1. monoclinic KBrI6 (space group #12): r²SCAN directionally averaged hole effective mass (harmonic mean) 1.727 m_0
2. tetragonal Mg2SnGeP4 (space group #82): LDA directionally averaged hole effective mass (harmonic mean) 0.292 m_0, mixing enthalpy with respect to I-42d MgGeP2 and I-42d MgSnP2 3.833 meV per atom
3. tetragonal Cd3Be2SeTe4 (space group #119): PBEsol+U directionally averaged hole effective mass (harmonic mean) 0.208 m_0
4. orthorhombic GaAl2As3 (space group #21): TASK directionally averaged hole effective mass (harmonic mean) 0.256 m_0
5. trigonal NaAlS2 (space group #164): mTASK directionally averaged hole effective mass (harmonic mean) 1.232 m_0
6. monoclinic LaHTeS (space group #6): HSE06 directionally averaged hole effective mass (harmonic mean) 0.607 m_0, G_Hill 14.87 GPa, VRH-averaged elastic modulus E 37.90 GPa, maximum zone-centre vibrational frequency of the computational cell 2639 cm-1, isotropic Poisson ratio (VRH) 0.275, longitudinal wave velocity of the polycrystalline aggregate 3.198 km/s
7. Ba4P2IBr (space group P2/m): PBEsol (remark: doubtful) directionally averaged hole effective mass (harmonic mean) 1.285 m_0
8. C22H15I2O6P (space group P1): rVV10 (remark: doubtful) directionally averaged hole effective mass (harmonic mean) 2.164 m_0
9. RbCu3OSe (space group P3m1): PBEsol directionally averaged hole effective mass (harmonic mean) 0.711 m_0, G_Hill 7.81 GPa, VRH-averaged elastic modulus E 20.70 GPa, elastic stiffness c11 38.06 GPa, elastic stiffness c12 21.35 GPa
10. monoclinic ZnCdGe2P2As2 (space group #5), shear strain of +4.5% between the [010] and [100] directions: PBEsol (remark: doubtful: the gap is so narrow that the bands may be inverted) directionally averaged hole effective mass (harmonic mean) 0.089 m_0
11. monoclinic LiCdInSe3 (space group #8), ε_biax = +3% in the (010) plane, all other strains zero: r²SCAN (remark: doubtful) directionally averaged hole effective mass (harmonic mean) 0.493 m_0
12. 1T-hafnium(IV) selenide (space group #164), uniaxial strain ∥ [0001]: +3%, transverse dimensions constant: optB88-vdW directionally averaged hole effective mass (harmonic mean) 0.259 m_0, strain energy 2.862 meV per atom, axial stress under uniaxial loading (tensile positive) 1.090 GPa
13. CuInSe2 (space group I-42m): MGGAC directionally averaged hole effective mass (harmonic mean) 2.430 m_0 [measured: CuInSe2 (chalcopyrite, I-42d): hole mass 0.73 m_e]
14. KNbO2 (space group R3m): LDA (VWN) directionally averaged hole effective mass (harmonic mean) 0.536 m_0
15. monoclinic Na2H2Te (space group #15): PBEsol (remark: doubtful) directionally averaged hole effective mass (harmonic mean) 1.338 m_0
16. monoclinic CdGeI4 (space group #12): rev-vdW-DF2 (remark: doubtful) directionally averaged hole effective mass (harmonic mean) 0.832 m_0
17. AgSc4AlSe8 (space group P-42m), +2.4% uniaxial strain along [100], other dimensions held: r²SCAN directionally averaged hole effective mass (harmonic mean) 1.396 m_0, strain energy 1.528 meV per atom, axial stress under uniaxial loading (tensile positive) 0.797 GPa
18. monoclinic Mg2Cd2Zn4Te5Se3 (space group #6): r²SCAN directionally averaged hole effective mass (harmonic mean) 0.328 m_0, mixing enthalpy with respect to R3m MgCdZn2Te4 and R3m MgCdZn2Se4 11.56 meV per atom
19. MgZn4SSe4 (space group R3m), -0.75% biaxial strain in the (10-10) plane: r²SCAN directionally averaged hole effective mass (harmonic mean) 0.402 m_0, strain energy 0.983 meV per atom, direction-averaged in-plane stress σ_ip (positive for tension) -0.885 GPa
20. tetragonal Ca2B2SiO7 (space group #113), uniaxial strain ∥ [100]: +2%, transverse dimensions constant: r²SCAN (remark: doubtful) directionally averaged hole effective mass (harmonic mean) 6.466 m_0
21. triclinic C6H6AlIO2 (space group #2): r2SCAN+D3(BJ) (remark: doubtful: the cell isn't fully relaxed) directionally averaged hole effective mass (harmonic mean) 2.598 m_0
22. chalcopyrite cadmium silicon diphosphide, uniaxial strain ∥ [110]: -2.4%, transverse dimensions constant: mTASK directionally averaged hole effective mass (harmonic mean) 0.360 m_0 [measured: unstrained CdSiP2 (chalcopyrite, I-42d): hole mass 0.7 m_e]
23. BaSr3Mg2Sb2As2 (space group Cm): LDA directionally averaged hole effective mass (harmonic mean) 0.367 m_0
24. Rh2O3(II)-type diindium trioxide: TPSS (remark: doubtful) directionally averaged hole effective mass (harmonic mean) 1.980 m_0
25. tetragonal Al2AsSb (space group #115): WC directionally averaged hole effective mass (harmonic mean) 0.184 m_0
26. monoclinic HAlSeO5 (space group #15): r²SCAN (remark: doubtful) directionally averaged hole effective mass (harmonic mean) 2.890 m_0
27. tetragonal InBN2 (space group #115): PBEsol directionally averaged hole effective mass (harmonic mean) 0.293 m_0, G_Hill 113.6 GPa, VRH-averaged elastic modulus E 290.6 GPa, elastic stiffness c11 397.7 GPa, elastic stiffness c12 73.37 GPa
28. BaTiP2O8 (space group P-3m1): LDA+U (remark: doubtful) directionally averaged hole effective mass (harmonic mean) 2.486 m_0
29. rhombohedral Sb2As2Se3Te3 (space group #160): rev-vdW-DF2 (remark: doubtful: the gap is so narrow that the bands may be inverted) directionally averaged hole effective mass (harmonic mean) 0.115 m_0
30. rhombohedral RuAuF6 (space group #166): WC directionally averaged hole effective mass (harmonic mean) 2.817 m_0, max. atomic spin moment m_s 1.911 μB
31. orthorhombic CaSnTi2O6 (space group #38): PBEsol directionally averaged hole effective mass (harmonic mean) 1.157 m_0, G_Hill 48.79 GPa, VRH-averaged elastic modulus E 124.2 GPa, isotropic Poisson ratio (VRH) 0.273, longitudinal wave velocity of the polycrystalline aggregate 5.816 km/s
32. Ta3N5 (space group Cmcm), +3% uniaxial strain along [001]: r²SCAN directionally averaged hole effective mass (harmonic mean) 0.548 m_0, strain energy 11.04 meV per atom, axial stress under uniaxial loading (tensile positive) 9.221 GPa